magnesium molybdenum sulfide MgMo<sub>3</sub>S<sub>4</sub> (P-1), holes by HSE06 + spin-orbit coupling -> Seebeck coefficient (1e+18 cm⁻³ doping, 300 K) 618 μV/K, Seebeck coefficient (1e+19 cm⁻³ doping, 300 K) 421 μV/K, Seebeck coefficient (1e+20 cm⁻³ doping, 300 K) 235 μV/K, Seebeck coefficient (1e+21 cm⁻³ doping, 300 K) 89 μV/K
lead magnesium sulfide Pb<sub>3</sub>Mg<sub>2</sub>S<sub>5</sub> (C2/m), same cell size and shape as Pb<sub>3</sub>Cd<sub>2</sub>S<sub>5</sub> by r²SCAN -> CBM effective mass 0.27 m₀
strontium magnesium palladium oxide Sr<sub>3</sub>MgPdO<sub>6</sub> (R-3c), for T = 600 K by r²SCAN -> cubic anharmonic force as a percentage of the harmonic force at classical thermal displacements 20, percentage contribution of four-phonon processes to the scattering of heat-carrying phonons 10, off-diagonal contribution to lattice thermal conductivity in percent 20
cadmium telluride CdTe, sodium on the cadmium site by HSE -> net magnetic moment of the defect with charge -1 0 μB
SrPtAl intermetallic (P-62m) by GGA-PBEsol -> lowest optical phonon frequency at Γ (imaginary shown as negative) 57.59 cm⁻¹, basal-plane ρ<sub>e</sub>-ph at 300 K 47.46 μΩ cm, c-axis ρ<sub>e</sub>-ph at 300 K 54.61 μΩ cm, dimensionless electron–phonon coupling λ<sub>el</sub>-ph 0.474, average distance an electron travels between collisions at 300 K 5.595 nm
TaMn<sub>4</sub>Au intermetallic (F-43m) by r²SCAN -> N(E) within ~0.2 eV of E<sub>F</sub> 0.469 states/eV per atom, spin polarisation near the Fermi level -2.15 %, maximum local spin moment 3.541 μB
orthorhombic perovskite GdGaO<sub>3</sub> (110)/ε-ZnO<sub>2</sub>H<sub>2</sub> (101) junction by r2SCAN+rVV10 -> work of separation W<sub>sep</sub> 1.84 J/m^2, closest atomic contact across the interface 1.90 Å, interfacial dipole shift 0.49 eV
strontium gallium niobium oxide Sr<sub>2</sub>GaNbO<sub>6</sub> (I4/m) by GW (G0W0 from r2SCAN) -> theoretical energy gap 5.5 eV; vs experiment: band gap = 3.8 eV (powder, diffuse reflectance)
F3 Mo1 O1 (Cm) by r2SCAN+U+rVV10 -> antiferromagnetic ordering temperature 58 K, mean-field transition temperature T<sub>MF</sub> 117 K, Weiss temperature -114 K, magnon energy bandwidth 31 meV, maximum spin-wave velocity 22 km/s, minimum spin-wave velocity 1.9 km/s
terbium silver telluride TbAgTe<sub>2</sub> (P-42<sub>1</sub>m) by HSEsol (remark: not the ground state) -> net magnetic moment μ 1.5 μB/atom
tantalum iridium silicide TaIrSi (Pnma) by r²SCAN -> average QTAIM atomic volume of Ta 13.4 Å³, average QTAIM atomic volume of Ir 19.8 Å³, average QTAIM atomic volume of Si 10.8 Å³
monoclinic AlNbO<sub>4</sub> (001)/orthorhombic MoO<sub>3</sub> (100) junction by r2SCAN+rVV10 -> work of separation W<sub>sep</sub> 0.29 J/m^2, closest atomic contact across the interface 2.38 Å, interfacial dipole shift 0.32 eV